Simulation summary

CuSbSe$_2$ (space group Cm, No. 8) | HSE06 hybrid DFT | computed E$_g$ 0.1 eV [experiment: CuSbSe2 (Pnma): band gap 1.09 eV]
half-Heusler AlLiGe | HSE06 hybrid DFT | computed E$_g$ 0.4 eV
Fe$_7$MnCaSr$_7$O$_{24}$ (space group R3m, No. 160) | HSE06 hybrid DFT | computed E$_g$ 0.0 eV
WCoNi2Si5 (space group Imm2) | DFT-LDA | computed E$_g$ 0.0 eV
HgO (space group R3m, No. 160) | rVV10 | computed E$_g$ 0.0 eV [experiment: HgO (Pnma): band gap 1.9 eV (powder)]
TiNbSi4 (space group C2/m), +1.5% biaxial strain in the (001) plane | BLYP | computed E$_g$ 0.0 eV
Cr$_2$Rb$_3$Cl$_7$ (space group I4/mmm, No. 139) | r²SCAN+U+rVV10 | computed E$_g$ 0.0 eV
chalcopyrite ZnSiP$_2$, uniaxially strained by +1.6% along [100] | DFT-LDA | computed E$_g$ 1.1 eV [experiment: unstrained ZnSiP2 (I-42d): band gap 2.13 eV (77 K, pseudodirect, possibly indirect or defect-related; E perpendicular to c, absorption)]